crystal, symmetry, system, theory, bulk modulus [GPa], experiment
orthorhombic HgBaTe2, No. 26, -, r2SCAN+rVV10, 29, -
NaCl-type scandium arsenide, -, -, PBEsol, 93, -
monoclinic Mn3Be10O16, No. 10, -, r2SCAN+U, 219, -
orthorhombic ZnFe4B4, No. 71, -, r2SCAN, 219, -
trigonal Al2W3TiC2, No. 156, -, SevenNet-l3i5 (machine-learned potential), 180, -
NiGa, Pm-3m, on the lattice of RuGa, MACE-MPA-0 (machine-learned potential), 70, -
trigonal Ga3P2As, No. 156, -, PBEsol, 79, -
RbK3Br4, Pm-3m, -, PET-OMAD-S (machine-learned potential), 15, -
hexagonal Cu2Mg, No. 191, -, PET-OMat-S (machine-learned potential), 80, "Cu2Mg (Fd-3m): bulk modulus = 87.99 GPa (298 K, adiabatic)"
BeAl2Rh3, P-3m1, -, PET-OMAD-S (machine-learned potential), 193, -
rhombohedral V2MnN3, No. 166, -, PBE, 305, -
tetragonal CuNiBaP2, No. 119, -, r2SCAN, 74, -
monoclinic MgGaO5P, No. 12, -, r2SCAN, 92, -
cubic GaNdLi2, No. 225, -, r2SCAN, 47, -
tetragonal Ga3N2As, No. 119, -, PET-OMAD-S (machine-learned potential), 123, -
RuCuNb2, P4/mmm, -, r2SCAN, 205, -
rock-salt CaSe, Fm-3m, +2.25% uniaxial strain along [001], PBEsol, 49, unstrained CaSe (Fm-3m): bulk modulus = 51 GPa (equation of state)
hexagonal MoHfN2, No. 187, -, PET-OMAD-S (machine-learned potential), 285, -
scheelite strontium tungstate, -, -, PBEsol, 72, "bulk modulus = 63 GPa (scheelite, powder, ADXRD in diamond-anvil cell)"
trigonal KB2O3F, No. 147, -, r2SCAN, 53, -
fcc zirconium, -, -, PBEsol, 96, "Zr (hcp (alpha), P63/mmc): bulk modulus = 92 GPa (300 K, XRD P-V-T data)"
hexagonal Nb3CsS6, No. 189, -, r2SCAN+rVV10, 43, -
RuB2, Fddd, -, PBEsol, 319, RuB2 (Pmmn): bulk modulus = 281 GPa (X-ray diffraction under pressure)
halite (table salt), -, -, PBE, 24, bulk modulus = 24.3 GPa
hexagonal AlBaSi, No. 187, -, r2SCAN, 51, -
CaScSiH, P-6m2, -, PBEsol, 59, -
orthorhombic BiAuNa2, No. 63, -, r2SCAN+rVV10, 28, -
orthorhombic magnesium tetraboride, No. 62, -, r2SCAN+rVV10, 166, -
cubic Sc4Se3N, No. 221, -, PBEsol, 107, -
hexagonal Ti3MgB8, No. 191, -, PET-OMAD-S (machine-learned potential), 204, -
trigonal NbHfCN, No. 156, -, MACE-MPA-0 (machine-learned potential), 269, -
HfH3, Pm-3n, -, r2SCAN, 158, -